Within r2SCAN+U, Mn2VF6 (space group P42/mnm) is found to have a highest phonon frequency ω_max of 511 1/cm, a maximum ω_LO(Γ) of 511 1/cm, an average phonon frequency of 256 1/cm, a Debye temperature from the mean phonon frequency of 491 K, a maximum phonon gap width Δω_max of 0 1/cm and a zero-point energy (ZPE) of 47.6 meV/atom.

Mn2VO5 (space group C2/c) was studied in r2SCAN+U, where its highest phonon frequency ω_max equals 909 1/cm, its maximum ω_LO(Γ) equals 908 1/cm, its average phonon frequency equals 366 1/cm, its Debye temperature from the mean phonon frequency equals 703 K, its maximum phonon gap width Δω_max equals 160 1/cm and its zero-point energy (ZPE) equals 68.1 meV/atom.

Within DFT (r2SCAN), NaCdAlF6 (space group Pnma) is found to have a highest phonon frequency ω_max of 712 1/cm, a maximum ω_LO(Γ) of 712 1/cm, an average phonon frequency of 294 1/cm, a Debye temperature from the mean phonon frequency of 564 K, a maximum phonon gap width Δω_max of 32 1/cm and a zero-point energy (ZPE) of 54.7 meV/atom.

Within DFT (r2SCAN), YOS (space group #64) is found to have a highest phonon frequency ω_max of 572 1/cm, an average phonon frequency of 278 1/cm, a Debye temperature from the mean phonon frequency of 533 K, a maximum phonon gap width Δω_max of 32 1/cm, a zero-point energy (ZPE) of 51.7 meV/atom and a specific heat c_v at 298 K of 0.461 J g⁻¹ K⁻¹.

Within DFT (r2SCAN), LiH2C5O4 (space group #2) is found to have a highest phonon frequency ω_max of 3214 1/cm, an average phonon frequency of 866 1/cm, a Debye temperature from the mean phonon frequency of 1662 K, a maximum phonon gap width Δω_max of 762 1/cm, a zero-point energy (ZPE) of 161.1 meV/atom and a specific heat c_v at 298 K of 1.02 J g⁻¹ K⁻¹.

strontium zinc oxysulfide (space group #36) was studied in DFT (r2SCAN), where its highest phonon frequency ω_max equals 604 1/cm, its maximum ω_LO(Γ) equals 604 1/cm, its average phonon frequency equals 230 1/cm, its Debye temperature from the mean phonon frequency equals 441 K, its maximum phonon gap width Δω_max equals 82 1/cm and its zero-point energy (ZPE) equals 42.7 meV/atom.

AgBiOF2 (space group Cmcm) was studied in DFT (r2SCAN), where its highest phonon frequency ω_max equals 511 1/cm, its maximum ω_LO(Γ) equals 511 1/cm, its average phonon frequency equals 203 1/cm, its Debye temperature from the mean phonon frequency equals 389 K, its maximum phonon gap width Δω_max equals 0 1/cm and its zero-point energy (ZPE) equals 37.7 meV/atom.

Within r2SCAN+U, Fe3TeO8 (space group P2) (remark: may be too low, without LO-TO splitting) is found to have a highest phonon frequency ω_max of 746 1/cm.

Within DFT (r2SCAN), Pt4BaGe12 (space group #204) is found to have a highest phonon frequency ω_max of 228 1/cm, an average phonon frequency of 138 1/cm, a Debye temperature from the mean phonon frequency of 265 K, a maximum phonon gap width Δω_max of 0 1/cm, a zero-point energy (ZPE) of 25.7 meV/atom and a specific heat c_v at 298 K of 0.227 J g⁻¹ K⁻¹. In the lab, it shows a Debye temperature of 247 K (polycrystal, calorimetric, T^3 term of the normal-state heat capacity below 6 K).

Within DFT (r2SCAN), Sn2OF5 (space group C2/m) is found to have a highest phonon frequency ω_max of 744 1/cm, an average phonon frequency of 282 1/cm, a Debye temperature from the mean phonon frequency of 540 K, a maximum phonon gap width Δω_max of 94 1/cm, a zero-point energy (ZPE) of 52.4 meV/atom and a specific heat c_v at 298 K of 0.475 J g⁻¹ K⁻¹.

Within r2SCAN+U, Nb2MnMg2O8 (space group #15) is found to have a highest phonon frequency ω_max of 851 1/cm, an average phonon frequency of 377 1/cm, a Debye temperature from the mean phonon frequency of 724 K, a maximum phonon gap width Δω_max of 0 1/cm, a zero-point energy (ZPE) of 70.2 meV/atom and a specific heat c_v at 298 K of 0.582 J g⁻¹ K⁻¹.

Within DFT (r2SCAN), La4O4Se3 (space group Amm2) is found to have a highest phonon frequency ω_max of 523 1/cm, a maximum ω_LO(Γ) of 508 1/cm, an average phonon frequency of 211 1/cm, a Debye temperature from the mean phonon frequency of 406 K, a maximum phonon gap width Δω_max of 40 1/cm and a zero-point energy (ZPE) of 39.3 meV/atom.